Calculations on a SrMg₂As₂(0001)/GaAs(111)A stack, fit 3 with r2SCAN+rVV10 yield a work of separation (WoS) of 1.04 J m⁻², a minimum atom–atom distance between film and substrate of 2.63 Å and an interface dipole potential of -0.762 eV.

Calculations on PdIrTi [Cmcm] with r2SCAN yield an interband part of Im ε(ω) at a photon energy of 3 eV of 29 and an interband part of Im ε(ω) at a photon energy of 5 eV of 8.7.

Calculations on ZrNi2Al3 [P6/mmm] with r2SCAN yield a V/N of 14.6 Å³ per atom.

Calculations on skutterudite-type NiP₃ with r2SCAN yield a V/N of 14.8 Å³ per atom. When it is measured, the volume is 14.92 Å³/atom (diffraction).